Calculated properties

Q: What does HSE06 hybrid DFT give for ErBO3 [C2/c]?
A: The electronic contribution to the dielectric constant is 3.21, the refr. index is 1.79, the Δn is 0.017, the normal-incidence reflectivity from ε∞ is 0.080 and the electronic polarizability αe is 5.36 Å³ per formula unit.
Measurements on ErBO3 (phase not stated) find a refractive index of 1.825 (at 589 nm, greatest principal value).

Task: estimate the r2SCAN meta-GGA result for Rb2Pu3MoO12 [C2].
Answer: nearest-neighbour Mo–O distance 1.86 Å, nearest-neighbour Pu–O distance 1.98 Å and nearest-neighbour Rb–O distance 2.91 Å

Q: What does r2SCAN+rVV10 with HSE06 band edges give for V(S) in Ba2GeSb4S10 [P4_2/mbc] (site multiplicity 16, Wyckoff letter i, coordinates 0.02, 0.32, 0.13) (remark: further charges may be stable)?
A: The 300 K emission peak width (FWHM) for capture of a CBM electron by the +2 charge state is 0.45 eV.

Q: What does r2SCAN meta-GGA give for WPt6Cu5 [Cmmm]?
A: The CIELAB lightness is 84, the CIELAB a* (+ red, − green) is 0.00, the b* is 2 and the CIELAB chroma C* is 2.

Q: What does r2SCAN meta-GGA give for Mg3ZrAu4 [P4/mmm]?
A: The magnetization M is 0.0 Bohr magnetons per atom.

Q: What does r2SCAN meta-GGA give for YPd2Ga3 [Cmcm]?
A: The free-carrier plasma frequency is 4.09 eV, the r.m.s. Fermi speed is 4.70 ×10⁵ m/s, the ρ0 × λ is 15.4 ×10⁻¹⁶ Ω m², the minimum plasma frequency is 3.63 eV, the Drude plasma energy (maximum over directions) is 4.65 eV and the resistivity × MFP along the best axis is 12.5 ×10⁻¹⁶ Ω m².

Q: What does r2SCAN+rVV10 give for NaLiAl2Te4 [I-4]?
A: The m* of holes parallel to the (001) plane is 1.1 m₀ and the hole effective mass along the c axis is 0.63 m₀.

Q: What does r2SCAN+rVV10 give for BaSr2CaSe4 [P2/m]?
A: The E(VB) − E(VB−1) is 0.00 eV.

Task: estimate the r2SCAN meta-GGA result for Ce2PtGa [Amm2].
Answer: Vzz at the Ga nucleus -1.49 ×10²¹ V/m², magnitude of the Ga quadrupole coupling constant 6.17 MHz and highest ν_NQR(Ga) 3.14 MHz

Task: estimate the r2SCAN meta-GGA result for ScCd7 [Cmcm].
Answer: average Bader charge of Sc 1.43 e and average Bader charge of Cd -0.20 e

Q: What does r2SCAN meta-GGA give for VFe14Ga [Cmmm]?
A: The mean Bader basin volume V_Bader of V is 10.3 Å3, the mean Bader basin volume V_Bader of Fe is 11.9 Å3 and the mean Bader basin volume V_Bader of Ga is 13.3 Å3.

Q: What does HSE06 hybrid DFT give for Ga(In)–C(O) in cubic In2O3?
A: The transition level ε(3+/4+) measured from the VBM is 2.15 eV, the transition level ε(3+/4+) measured down from the CBM is 0.45 eV, the transition level ε(2+/3+) measured from the VBM is 2.26 eV and the transition level ε(2+/3+) measured down from the CBM is 0.34 eV.

Q: What does r2SCAN+rVV10 give for C44H26 [P-1]?
A: The modulus of rigidity is 4.5 GPa, the Young modulus is 12.2 GPa, the lateral contraction ratio ν is 0.35, the mass per unit volume is 1.43 g/cc, the incompressibility K is 12.6 GPa and the AU is 6.7.

Task: estimate the r2SCAN+rVV10 result for C11H9N5O [P21].
Answer: E_hull 221 meV atom⁻¹, cohesive energy Ec 5.16 eV per atom and mass per unit volume 1.55 g/cc

Q: What does GGA-PBEsol give for GaCoF6 [R-3]?
A: The cell volume per atom is 12 Å^3/atom.

Q: What does r2SCAN+rVV10 give for CsRbPtH2 [R3m]?
A: The cell volume per atom is 29 Å^3/atom.

Task: estimate the r2SCAN meta-GGA result for Ag2RhV2S6 [P-1].
Answer: hole effective mass at 16° from the normal to the ac plane 3.9 m₀, hole mass along an axis tilted 15° from [10−1] 8.1 m₀ and hole mass along an axis tilted 11° from [101] 24 m₀

Task: estimate the r2SCAN meta-GGA result for AcAg2HgF8 [P-1].
Answer: magnetization M 0.1 Bohr magnetons per atom

Task: estimate the HSE06 hybrid DFT result for InSbF6 [R-3] (remark: doubtful: two programs disagree under PBEsol).
Answer: calculated band-gap energy 4.5 eV

Task: estimate the TM result for chalcopyrite AgInSe2.
Answer: heat of formation -0.3 eV per atom
Experiment gives it a formation enthalpy of -241.8 kJ/mol.

Q: What does r2SCAN meta-GGA give for BiTiS2 [P2/c]?
A: The Vzz at the Bi nucleus is 70.8 ×10²¹ V/m², the asymmetry parameter of the electric field gradient at Bi is 0.07, the magnitude of the Bi quadrupole coupling constant is 722 MHz, the highest ν_NQR(Bi) is 120 MHz, the Vzz at the Ti nucleus is -2.76 ×10²¹ V/m² and the asymmetry parameter of the electric field gradient at Ti is 0.06.

Q: What does r2SCAN+U+rVV10 give for Ba2FeO3Br [P4/nmm]?
A: The modulus of rigidity is 35.2 GPa, the Young modulus is 88.0 GPa, the lateral contraction ratio ν is 0.25, the mass per unit volume is 5.85 g/cc, the incompressibility K is 51.4 GPa and the AU is 1.6.

Q: What does r2SCAN+U give for Ba2ZrWO6 [I4/mmm]?
A: The bulk modulus K is 173 GPa.

Q: What does r2SCAN+rVV10 give for Sr6Bi3As [P2_1/c]?
A: The density of states effective mass for electrons is 0.13 m₀, the CB effective density of states at 300 K is 1.2e+18 cm⁻³, the gap to the next-higher conduction band is 0.53 eV, the hole effective mass is 1.6 m₀, the valence-band density-of-states effective mass is 1.7 m₀ and the effective density of states for holes at T = 300 K is 5.8e+19 cm⁻³.

Q: What does r2SCAN meta-GGA give for Ca3YPd8 [R3m]?
A: The free-carrier plasma energy without interband screening is 3.61 eV, the lowest unscreened intraband plasma energy over electric-field directions is 3.46 eV, the lowest plasmon frequency is 8.79 eV, the Q_LSP (−ε′/ε″) at 633 nm is 0.32, the solar absorptance of an opaque sample is 40 % and the visible light transmittance of a 10 nm film is 29 %.

Task: estimate the r2SCAN meta-GGA result for SnGeAs2 [Ima2].
Answer: nearest-neighbour Ge–As distance 2.52 Å and nearest-neighbour Sn–As distance 2.68 Å

Q: What does r2SCAN meta-GGA give for Ni9SbAs2 [P4/mmm]?
A: The Ni 3d PDOS per atom integrated over occupied states is 8.9, the centroid of the occupied Ni 3d PDOS (EF = 0) is -2.15 eV, the Sb 5s PDOS per atom integrated over occupied states is 1.6, the centroid of the occupied Sb 5s PDOS (EF = 0) is -11.14 eV, the Sb 5p PDOS per atom integrated over occupied states is 3.5 and the centroid of the occupied Sb 5p PDOS (EF = 0) is -5.54 eV.

Task: estimate the PBE+D3 result for cubic perovskite KMnF3 [Pm-3m].
Answer: cell volume per atom 15 Å^3/atom
Experimentally, it has a volume of 14.66 Å³/atom (190 K, diffraction).

Q: What does r2SCAN with HSE06 band edges give for Si(As) in Ca2BiO2(AsO4) [Cmc2_1] (remark: further charges may be stable)?
A: The 300 K emission peak width (FWHM) for capture of a CBM electron by the 0 charge state is 0.70 eV.

Q: What does r2SCAN meta-GGA give for ScPd [Fm-3m]?
A: The mass per unit volume is 6.34 g/cc, the formation energy with respect to competing phases is 302 meV atom⁻¹, the cohesive energy Ec is 4.67 eV per atom and the DOS at EF is 0.77 per eV per atom.

Q: What does HSE06+SOC give for K2NaGaAs2 [Ibam]?
A: The intrinsic S at T = 900 K (DOS scattering model) is -888 μV/K.

Task: estimate the r2SCAN+rVV10 with HSE06 band edges result for Al(Sn) in BeCdSn2As4 [I-4] (Wyckoff position 2d (0, 0.5, 0.75)).
Answer: acceptor ionization energy (-/0) 0.02 eV and transition level ε(-/0) measured down from the CBM 0.81 eV